Simulation summary

DFT-HSE06 predicts that CuNiO4Rb2 (space group Fdd2) has a calculated direct band gap of 2.78 eV.
DFT-HSE06 gives Am2BaMnS5 (space group I4/mcm) a calculated direct band gap of 0.98 eV.
DFT-HSE06 gives F13Hf2Na5 (space group C2/m) a calculated direct band gap of 9.04 eV, a calculated band gap with SOC of 9.02 eV and a calculated lowest direct bandgap including spin-orbit interaction of 9.04 eV.
DFT-HSE06 gives CeS3 (space group Cmcm) a calculated direct band gap of 1.55 eV, a calculated band gap with SOC of 1.33 eV and a calculated lowest direct bandgap including spin-orbit interaction of 1.47 eV.
DFT-HSE06 predicts that PbVTeO6 (space group P-31c) has a calculated direct band gap of 2.85 eV and a calculated band gap with SOC of 2.84 eV.
DFT-r2SCAN predicts that ClO2SbSr (space group Cmcm) has a calculated direct band gap of 3.66 eV and a calculated band gap with SOC of 3.57 eV.
CAM-B3LYP predicts that Bi2CaMg2 (space group P-3m1) (after r2SCAN+rVV10 structural relaxation) has a calculated direct band gap of 3.34 eV.
DFT-HSE06 predicts that MnZrTaO6 (space group P42nm) has a calculated direct band gap of 2.83 eV and a calculated band gap with SOC of 2.79 eV.
r²SCAN+rVV10 predicts that O4Y3 (space group C2/m) has a calculated direct band gap of 1.56 eV.
DFT-HSE06 predicts that H4K6S (space group Cmcm) has a calculated direct band gap of 3.47 eV and a calculated band gap with SOC of 3.46 eV.
DFT-HSE06 predicts that InBr (space group Cmcm) has a calculated direct band gap of 1.68 eV and a calculated band gap with SOC of 1.18 eV. In experiments on it, the smallest direct gap is 2.33 eV (2 K, polarised reflection) and the band gap is 2.13 eV (an indirect exciton gap, at 2 K, by wavelength-modulated absorption, on a single crystal).
DFT-HSE06 predicts that C2CoLuO6 (space group R-3) has a calculated direct band gap of 2.18 eV.
DFT-HSE06 predicts that Ba4GdO8Sb (space group Cmmm) has a calculated direct band gap of 4.70 eV and a calculated band gap with SOC of 4.47 eV.
DFT-HSE06 predicts that CuBS2 (space group P21) has a calculated direct band gap of 2.00 eV and a calculated band gap with SOC of 1.96 eV. As measured, CuBS2 (I-42d) has an optical gap of 3.61 eV (at an unstated temperature, by diffuse reflectance, on a powder) and a band gap of 3.61 eV (powder, UV-Vis diffuse reflectance).
HSE06+D3 gives I2MgSb2 (space group R-3m) a calculated direct band gap of 1.94 eV, a crystal density of 5.31 g/cc and a decomposition energy (negative if stable) of 77 meV per atom.
DFT-HSE06 predicts that Ca3EuOSb2 (space group I4mm) has a calculated direct band gap of 1.02 eV.
DFT-HSE06 gives Ag2HgSnTe2Se2 (space group Fmm2) a calculated direct band gap of 0.15 eV and a calculated band gap with SOC of 0.00 eV.
r²SCAN+U gives NaCuOsO5 (space group C2/c) a calculated direct band gap of 0.34 eV, a calculated band gap with SOC of 0.16 eV and a calculated lowest direct bandgap including spin-orbit interaction of 0.16 eV.
DFT-HSE06 predicts that AsO6ScSr2 (space group Fm-3m) has a calculated direct band gap of 5.33 eV and a calculated band gap with SOC of 5.25 eV.
DFT-HSE06 gives AgLaO7Ta2 (space group P4122) a calculated direct band gap of 3.21 eV.
DFT-HSE06 predicts that Engel's salt (KMgH9C2O10) has a calculated direct band gap of 7.07 eV and a calculated band gap with SOC of 7.03 eV.
DFT-HSE06 gives Al2Cl8InRb (space group R-3) a calculated direct band gap of 5.13 eV and a calculated band gap with SOC of 5.06 eV.
r²SCAN+rVV10 predicts that Br4I2IrTl2 (space group C2/m) has a calculated direct band gap of 0.31 eV and a calculated band gap with SOC of 0.15 eV.
DFT-HSE06 gives BeAlBO4 (space group Pnma) a calculated direct band gap of 9.32 eV.
DFT-HSE06 gives F6MgO2V2 (space group P1) a calculated direct band gap of 2.80 eV.
DFT-r2SCAN predicts that NaBaN (space group P213) has a calculated direct band gap of 0.79 eV.
DFT-HSE06 predicts that BiIn3S6 (space group Pnma) has a calculated direct band gap of 1.90 eV and a calculated band gap with SOC of 1.30 eV.
DFT-r2SCAN gives Fe(IO3)3 (space group P63) a calculated direct band gap of 2.05 eV and a calculated band gap with SOC of 1.97 eV. In the lab, Fe(IO3)3 (P63) shows an optical gap of 2.1 eV (taken as an indirect gap, at an unstated temperature, by optical absorption).
DFT-HSE06 gives MgPd2Sb2Ti (space group I-42d) a calculated direct band gap of 0.67 eV, a calculated band gap with SOC of 0.64 eV and a calculated lowest direct bandgap including spin-orbit interaction of 0.67 eV.
r²SCAN+U gives Ac2CoO8Pu (space group P-1) a calculated direct band gap of 1.25 eV and a calculated band gap with SOC of 0.77 eV.
DFT-HSE06 predicts that LaNa2S4Sm (space group P2/m) (remark: 4f levels left out) has a calculated direct band gap of 3.29 eV.
r²SCANh predicts that monoclinic indium tantalate (structure relaxed at the r²SCAN level) has a calculated direct band gap of 5.31 eV.